BaMn2P2 (I4/mmm) | B3LYP | spin moment of Mn: 4.03 μB [experiment: ordered moment = 4.2 μB (ThCr2Si2-type tetragonal, powder, for Mn, neutron diffraction)]
hexagonal holmium manganite (P63cm) | rev-vdW-DF2 (remark: 4f moments left out) | spin moment of Mn: 3.04 μB [experiment: ordered moment = 3.1 μB (for Mn, 2 K, neutron powder diffraction)]
L12 Mn3Ir | revPBE | spin moment of Mn: 2.86 μB [experiment: ordered moment = 2.6 μB (L12 (AuCu3 type), for Mn)]
Mn3Sn (P63/mmc) | PBE0 | spin moment of Mn: 4.38 μB [experiment: ordered moment = 2.54 μB (single crystal, for Mn, single-crystal neutron diffraction at 300 K)]
Mn5Si3O12 garnet | vdW-DF2 | spin moment of Mn: 4.34 μB